Cu7Si (space group Fm-3m, cubic), +1% [110] uniaxial strain by PET-OMAD-S (machine-learned potential) => cell volume per atom 11.5 Å^3/atom
B5N3Sb2 (space group Imm2, orthorhombic) by mBEEF => cell volume per atom 11.6 Å^3/atom
V3CrGa2N2 (space group P3m1, trigonal) by r2SCAN => V 3d PDOS at E_F (states/eV/V atom) 1.06, Cr 3d PDOS at E_F (states/eV/Cr atom) 0.50, Ga 4s PDOS at E_F (states/eV/Ga atom) 0.017, Ga 4p PDOS at E_F (states/eV/Ga atom) 0.10, N 2p PDOS at E_F (states/eV/N atom) 0.087
epsilon-titanium monoxide, Ni_{Ti} defect (6-fold site), on 1 of 18 sublattice sites by PBEsol => substitution energy E_sub 4.26 eV
ScZr2Al2 (space group P4/mbm, tetragonal) by r2SCAN => interband imaginary permittivity ε″ at 3 eV 11, interband imaginary permittivity ε″ at 5 eV 9.1
ordered MgS0.25Se0.75 (space group Pm-3m, cubic) by r2SCAN => cell volume per atom 19.7 Å^3/atom
KGd(CO3)2 (space group C2/c, monoclinic) by r2SCAN and HSE06 => low-frequency dielectric constant 7.8
BaTiTeO6 (space group P312, trigonal) by r2SCAN => cell volume per atom 15.1 Å^3/atom
C26H20N2O4S4 (space group P-1, triclinic) by r2SCAN+rVV10 => electron effective mass m_n* (density of states) 2.9 mₑ, effective density of states in the conduction band at 300 K 1.2e+20 cm⁻³, gap to the next-higher conduction band 0.26 eV, hole eff. mass 7.7 mₑ, DOS effective mass m*_DOS (holes) 4.4 mₑ, effective density of states at the valence band edge at 300 K 2.3e+20 cm⁻³
Y3Pt5 (space group Cmmm, orthorhombic) by r2SCAN => density of states at the Fermi level with spin-orbit coupling 0.33 per eV per atom, cohesive energy with SOC 5.84 eV/atom
LaCuGa3 (space group I4mm, tetragonal), +1% [110] uniaxial strain by PBEsol => cell volume per atom 18.7 Å^3/atom; vs measured: unstrained LaCuGa3 (I4mm): volume = 19.17 Å³/atom (293 K, diffraction)
Ti2FePd (space group Fm-3m, cubic), double counting: fixed, bands: r2scan, kelvin: 600 by r2SCAN+DMFT at 600 K with a fixed double counting, paramagnetic => paramagnetic DMFT band gap 0.0 eV, m*/m_band (DMFT) 1.20, γ_DMFT per f.u. 11.7 mJ/(mol K²), largest PM-state long-lived site magnetic moment along one axis calculated with DMFT 0.21 μB, largest single-axis instantaneous local moment from dynamical mean-field theory 1.73 μB
Cs6Pb5InBr18 (space group P-1), (001) surface by r2SCAN+rVV10 => E_surf 0.23 J/m²
Ba7Bi3O2 (space group I4/mmm) by PBEsol => density of states within about 0.4 eV of the Fermi energy 0.449 states/eV per atom
Mn2Co2NiPtAl2 (space group P-4m2, tetragonal) by r2SCAN => interband imaginary permittivity ε″ at 3 eV 15, interband imaginary permittivity ε″ at 5 eV 7.3
Cs3La2CeTe6 (space group C2/m, monoclinic) by r2SCAN+rVV10 => m_e* along b 13 mₑ, electron effective mass along the a axis 13 mₑ
a-In0.74W0.18Zn0.08O1.73 by r2SCAN+rVV10 (remark: a learned potential made the glass) => minimum thermal conductivity κ_min at 300 K from the Cahill model 0.81 W/(m K), glass-limit thermal conductivity from Cahill's formula for T ≫ Θ_D 0.88 W/(m K), longitudinal sound velocity 4.41 km s⁻¹, S-wave velocity 2.25 km s⁻¹
Mo2AlC (space group R3m) by r2SCAN => unscreened plasma energy of the conduction electrons 5.10 eV, minimum Drude plasma frequency over polarization directions 3.32 eV, lowest plasmon energy 22.90 eV, solar absorptance α_s (opaque) 45 %, T_lum (film thickness 10 nm) 28 %, spectral width of the hyperbolic regime 0.06 eV
Sc2AgSn3 (space group C2/c, monoclinic) by r2SCAN => spectral width of the hyperbolic regime 0.00 eV, mean imaginary part of the interband dielectric function from 800 to 2500 nm 46
Ca4LaTe5 (space group I4/m) by r2SCAN+rVV10 => cell volume per atom 32.2 Å^3/atom
Bi2OS2 (space group P4/nmm, tetragonal) by r2SCAN+rVV10 => E_form -0.79 eV/atom
alpha-molybdenum disilicide (space group I4/mmm, tetragonal) by r2SCAN + spin-orbit coupling (remark: The undoped crystal's own electrons and holes change the coefficient by 10 μV/K or more up to 10²¹ per cm³ at 300 K, up to 10²¹ at 600 K and up to 10²¹ at 900 K, and the second set's often at heavier doping and lower temperature too. Those values hang on the overlap, and on giving electrons and holes the same relaxation time. HSE06 gives these bands no gap) => undoped Seebeck coefficient at 300 K in the density-of-states scattering model 3 uV/K, undoped Seebeck coefficient at 600 K in the density-of-states scattering model 5 uV/K, undoped Seebeck coefficient at 900 K in the density-of-states scattering model 4 uV/K
K4Si23 (space group Pm-3n) by vdW-DF2 => E_form 0.04 eV/atom
AgZnAl (space group P3m1, trigonal) by r2SCAN => bulk modulus 97 GPa